Simulation summary

Mn7CrO16 (P2/m) was studied in r2SCAN+U, where its NV (300 K) equals 3.4e+20 cm⁻³, its energy offset ΔE to the next same-spin valence band equals 0.00 eV and its energy spacing ΔE between the α- and β-spin valence-band tops equals 0.68 eV. triclinic Np6PuO12 (P-1, triclinic) was studied in r2SCAN+U, where its n(Pu 5f) per atom summed over filled states equals 5.2, its Pu 5f-band center vs. EF (occupied states) equals -0.84 eV, its n(O 2p) per atom summed over filled states equals 4.7 and its O 2p-band center vs. EF (occupied states) equals -4.51 eV. Within r2SCAN+rVV10, R-3m Ti8C5(0001) on P63/mmc Tm(0001) is found to have a work of separation of 3.99 J m-2, a shortest nearest-neighbor distance across the interface of 2.38 angstrom and a Φ(Ti8C5) − Φ(Tm) of 1.48 eV. Ag2LiInBr2Cl4 (P1) was studied in HSE06, where its calculated band gap equals 3.00 eV. a film of cubic Pd13Te3 (111) on hexagonal BeO (10-10) was studied in r2SCAN+rVV10 (remark: this method failed a lab check: work of separation), where its work of separation equals 0.94 J m-2. Within r2SCAN, hexagonal LuMn6Sn6 (P6/mmm, hexagonal) is found to have an atomic volume of 19.0 Å³/atom. Within r2SCAN with spin–orbit coupling, Ag3PS4 (P-43n) (remark: The undoped crystal's own electrons and holes change the coefficient by 10 μV/K or more up to 10¹⁸ per cm³ at 900 K, and the second set's often at heavier doping and lower temperature too. Those values hang on the gap, and on giving electrons and holes the same relaxation time. r2SCAN usually makes a gap too narrow. HSE06 gives these bands a gap of 1.86 eV) is found to have a Seebeck coefficient α at 900 K without doping of -376 μV K⁻¹. Ag2AlSbTe4 (I-4) was studied in r2SCAN and r2SCAN+rVV10, where its largest linear electro-optic coefficient equals 3.08 pm/V, its largest product of the cubed refractive index and the Pockels coefficient equals 110 pm/V and its maximum electro-optic figure of merit n³r/ε (ε along the field) equals 7.09 pm/V. Within r2SCAN, HgSc2Se2Te2 (C2) is found to have an electron effective mass of 0.42 m0. Within r2SCAN+rVV10 with HSE06 band edges, F-43m ScPdSb(110) on P63/mmc MoTe2(0001) is found to have a hole barrier from ScPdSb into MoTe2 of 1.06 eV and an electron barrier from MoTe2 into ScPdSb of 0.256 eV. Within r2SCAN with spin–orbit coupling, Li2PdF4 (P21/c) is found to have a valence-band spin splitting of 0.00 meV, a valence-band spin-splitting strength αv of 0.00 eV Å, a conduction band spin-splitting energy of 0.00 meV and a conduction-band spin-splitting coefficient α of 0.00 eV Å. triclinic Ag(AsF6)2 (P-1, triclinic) was studied in r2SCAN+rVV10, where its exfoliation energy (E_exf) equals 14.4 meV/Å^2, its layer exfoliation energy (ΔE_exf) equals 23 meV per atom, its depth of the monolayer valence band maximum below the vacuum level equals 10.42 eV, its electron affinity of the monolayer equals 9.26 eV and its net magnetic moment of the monolayer equals 1 μB per formula unit. Within r2SCAN, cubic HgIr2S4 (Fd-3m, cubic) (T/K = 600) is found to have an ω at 50% κph accumulation (100 nm grains) of 87 1/cm and an ω at 90% κph accumulation (100 nm grains) of 164 1/cm. monoclinic CaNd3Sc4Te8 (P2/m, monoclinic) (ISPIN = 1) was studied in r2SCAN, where its formation energy from the elements equals -1.49 eV per atom. hexagonal CeUH2Br4 (P-6m2, hexagonal) was studied in r2SCAN+rVV10, where its electron effective mass equals 39.00 m0. Within r2SCAN, Chevrel-phase SrMo6Se8 is found to have a small-sphere absorption in water over the 400–700 nm range of 6.0 μm²/μm³ and a small-sphere absorption in water over the 700–1350 nm range of 2.2 μm²/μm³. Within r2SCAN+U, a randomly substituted solid solution of Mo0.5Ge0.5O2 (P4_2/mnm, tetragonal) is found to have a heat of mixing of 45.0 meV per atom, a solid-solution interaction parameter W of 0.540 eV per shared site, a total spin moment per atom of 0.33 Bohr magnetons per atom, a D_calc of 6.16 g/cm3 and a (V − V_Vegard)/V_Vegard of 0.5 %. Within HSE06, tetragonal Zr4MoGa3 (I4/mcm, tetragonal) is found to have a calculated band gap of 0.00 eV. Holes in Ag2BeSiTe4 (I-4) was studied in HSE06 with spin–orbit coupling, where its Seebeck coefficient at 600 K and a carrier concentration of 1e+18 cm⁻³ equals 515 μV K⁻¹, its Seebeck coefficient at 600 K and a carrier concentration of 1e+19 cm⁻³ equals 324 μV K⁻¹, its Seebeck coefficient at 600 K and a carrier concentration of 1e+20 cm⁻³ equals 171 μV K⁻¹ and its Seebeck coefficient at 600 K and a carrier concentration of 1e+21 cm⁻³ equals 71 μV K⁻¹. Cs3AgPo (P63/m) was studied in r2SCAN+rVV10, where its solar absorptance αs (opaque) equals 78 %, its luminous transmittance T_lum for a 10 nm thin film equals 80 %, its width of the energy range where the principal components of Re ε differ in sign equals 0.53 eV and its absorptive part ε2 of the interband dielectric function averaged from 800 to 2500 nm equals 0.88. orthorhombic CoIr5 (Cmmm, orthorhombic) was studied in r2SCAN, where its Co 3d contribution to N(EF) in states per eV per Co atom equals 0.72 and its Ir 5d contribution to N(EF) in states per eV per Ir atom equals 0.75. Within r2SCAN, monoclinic NaInP2O7 (P2_1/c, monoclinic) is found to have an average QTAIM charge of Na of 0.91 e, an average QTAIM charge of In of 2.14 e, an average QTAIM charge of P of 3.88 e and an average QTAIM charge of O of -1.55 e. fcc Co was studied in PET-OMat-S (machine-learned potential), where its atomic volume equals 10.9 Å³/atom. As measured, Co (Fm-3m) has a volume of 11.13 Å³/atom (291 K, diffraction). Within r2SCAN+rVV10, rhombohedral Ca2PtAl (R3m, rhombohedral) is found to have a n(Pt 5d) per atom summed over filled states of 9.3, a Pt 5d-band center vs. EF (occupied states) of -3.65 eV, a n(Al 3p) per atom summed over filled states of 2.7 and an Al 3p-band center vs. EF (occupied states) of -2.60 eV.